Y7Ni16 (I-42m, tetragonal); r2SCAN; states at the Fermi level 0.82 per eV per atom
Na2SrOsCl8 (P2/m, monoclinic); r²SCAN+rVV10; electrons per atom (filled shells, Os 5d) 6.0; band centre from the valence band top (filled shells, Os 5d) -3.32 eV; electrons per atom (filled shells, Cl 3p) 5.5; band centre from the valence band top (filled shells, Cl 3p) -2.66 eV
SrCaSi (Pnma, orthorhombic); r2SCAN; net moment 0.00 μB/atom
MnZrS4 (P2/m, monoclinic); r²SCAN+rVV10; log moment slope with log volume 0.26; hydrostatic bulk modulus 29.3 GPa
Fe3Pd3Pt2Ni2 (Pm, monoclinic); EAM (force field); shear modulus (Hill average) 42.61 GPa; Young's modulus (Hill average) 118.0 GPa; Poisson's ratio (Hill average) 0.385; longitudinal speed of sound in a polycrystal 4.202 km/s; transverse speed of sound in a polycrystal 1.819 km/s; elastic Debye temperature 261.4 K
ordered Sr0.2Ca0.8S(100) surface (C2/m, monoclinic), 17.5 Å film; LDA; theoretical band gap 1.37 eV
Ag3CoF6 (P21/c, monoclinic); r²SCAN+U; elastic constant (C44) 13.2 GPa; elastic constant (C55) 13.5 GPa; elastic constant (C66) 10.2 GPa; elastic constant (C15) 7.9 GPa; elastic constant (C25) 3.9 GPa; elastic constant (C35) 16.0 GPa
Pnma ThS2(001) on P63/mmc MoSe2(0001); r²SCAN+rVV10 with HSE06 band edges; valence offset (film less substrate) 0.139 eV; conduction offset (film less substrate) 0.385 eV
Na2TeO4 (I-42m); PBEsol; elastic constant C33 20.68 GPa; elastic constant C44 5.88 GPa; Poisson's ratio (Hill average) 0.384; longitudinal speed of sound in a polycrystal 3.227 km/s; transverse speed of sound in a polycrystal 1.401 km/s; elastic Debye temperature 175.5 K
vaesite (NiS2); PBEsol; isotropic shear modulus 49.2 GPa; isotropic Young's modulus 130 GPa; isotropic Poisson's ratio 0.321; elastic constant C11 172 GPa; elastic constant C12 96.3 GPa; elastic constant C13 96.3 GPa
Cs2Cd3Te4 (Ibam, orthorhombic), temperature: 300; r²SCAN+rVV10; lattice thermal conductivity in its best direction at 300 K by the Boltzmann equation in r2SCAN 0.58 W/(m K); mean lattice thermal conductivity with one isotope of each element at 300 K by the Boltzmann equation in r2SCAN 0.53 W/(m K); share of the heat-carrying phonons' scattering that is by four-phonon collisions at 300 K by the Boltzmann equation in r2SCAN 14.7 %; free path beyond which half of the heat is carried at 300 K by the Boltzmann equation in r2SCAN 11.9 nm; lattice thermal conductivity along a at 300 K by the Boltzmann equation in r2SCAN 0.56 W/(m K); lattice thermal conductivity along b at 300 K by the Boltzmann equation in r2SCAN 0.58 W/(m K)
Zr3PN6 (Cmc21); r2SCAN; wavelength (dip in reflectance) 530 nm; reflectance (dip in reflectance) 20 %
Sc4Mg3Au (P4/mmm, tetragonal); r2SCAN; resistivity times mean free path along worst axis 22.1 ×10⁻¹⁶ Ω m²
EuRh3B2 (P6/mmm, hexagonal); r2SCAN; field gradient Vzz (B) 0.15 ×10²¹ V/m²; field gradient's asymmetry (B) 0.00; quadrupole coupling size (B) 0.146 MHz; highest NQR line (B) 0.073 MHz
Ca2FeO3 (Immm, orthorhombic); PBEsol; density of states within about 0.2 eV of the Fermi level 0.496 states/eV per atom; spin polarisation near the Fermi level -77.94 %; shear modulus (Hill average) 72.73 GPa; Young's modulus (Hill average) 180.2 GPa; Poisson's ratio (Hill average) 0.238; longitudinal speed of sound in a polycrystal 7.082 km/s
Rb2YBiTe4 (P2/m, monoclinic); r²SCAN+rVV10; mean Bader charge (Rb) 0.77 e; mean Bader charge (Y) 1.89 e; mean Bader charge (Bi) 0.91 e; mean Bader charge (Te) -1.09 e
Sc4SiTe3 (I4/mmm); MACE-MPA-0 (machine-learned potential) (remark: without LO-TO splitting); top optical phonon 344 cm-1
In2(CN2)3 (R-3c, rhombohedral), N interstitial; r²SCAN with HSE06 band edges (remark: further charges may be stable); transition level below conduction band (+3/+2) 3.01 eV; transition level above valence band (+2/+1) 0.84 eV; transition level below conduction band (+2/+1) 2.53 eV; transition level above valence band (+1/0) 0.93 eV; transition level below conduction band (+1/0) 2.44 eV
TmCuSn (P63/mmc, hexagonal); r²SCAN + SOC (remark: The undoped crystal's own electrons and holes change the coefficient by 10 μV/K or more up to 10²¹ per cm³ at 300 K, up to 10²¹ at 600 K and up to 10²¹ at 900 K, and the second set's often at heavier doping and lower temperature too. Those values, of which some even have their sign reversed, hang on the overlap, and on giving electrons and holes the same relaxation time. r2SCAN can close a real gap. In the DFT code and without spin-orbit coupling, HSE06 gives these bands no gap); undoped Seebeck coefficient (300 K) -2 μV/K; undoped Seebeck coefficient (600 K) -4 μV/K; undoped Seebeck coefficient (900 K) -5 μV/K
Zr2PtP (P21/m); r2SCAN; states at Fermi level with spin-orbit coupling 0.43 per eV per atom; cohesive energy with spin-orbit coupling 6.22 eV/atom
K2Ca6Si4O15 (P2/c, monoclinic), Si interstitial, in the growth that favours it most; r²SCAN with HSE06 band edges; formation energy with Fermi level at valence band top (charge -2) 14.80 eV; formation energy with Fermi level at valence band top (charge -3) 21.78 eV; formation energy with Fermi level at valence band top (charge -4) 27.68 eV
a-Ge0.18Se0.24S0.58; r²SCAN+rVV10 (remark: a learned potential made the glass); density 2.98 g/cm³
Ta3Nb2CrC6 (P3m1), neutral Ta-on-Nb antisite (site 2 of 2), 48-atom cell; PBEsol; density of states within about 0.4 eV of the Fermi level 0.403 states/eV per atom; spin polarisation near the Fermi level 15.97 %; net spin moment of the cell 6.28 μB; largest spin moment on one atom 1.578 μB
AgAuAl2O4 (P-6m2, hexagonal); r2SCAN; largest Pockels coefficient 0.11 pm/V; largest n3r 2.14 pm/V; largest n3r over the permittivity along the field 0.18 pm/V
Rb2AgI3 (Pnma, orthorhombic); r²SCAN+rVV10; volume 40.8 Å³/atom; vs measured: volume = 41.90 Å³/atom (diffraction)
FrRhF6 (R-3, rhombohedral); r²SCAN + SOC; orbital moments (spins along c, F) 0.004 μB; orbital moments (spins along a, Rh) 0.144 μB
SrCaPtAu (Amm2); r2SCAN; volume 25.9 Å³/atom
La2Pt3 (Immm); r2SCAN; energy of formation -1.18 eV/atom
Mg4Pd5Sn (P4/mmm, tetragonal); r2SCAN (remark: metallic, and in good metals electrons carry most of the heat); bulk over shear modulus 4.33; longitudinal sound speed 4.28 km/s; transverse sound speed 1.80 km/s; mean sound speed 2.03 km/s; Debye temperature 239 K; minimum lattice thermal conductivity 0.68 W/(m K)
ordered Sn1.5Si0.5Pb3 (R3m, rhombohedral); HSE06; theoretical band gap 0.00 eV
MgNiP(100) surface (P4/nmm, tetragonal), 11.3 Å film; HSE06; work function 4.20 eV
Ag9Pd (P4/m, tetragonal); r2SCAN; energy of formation -0.03 eV/atom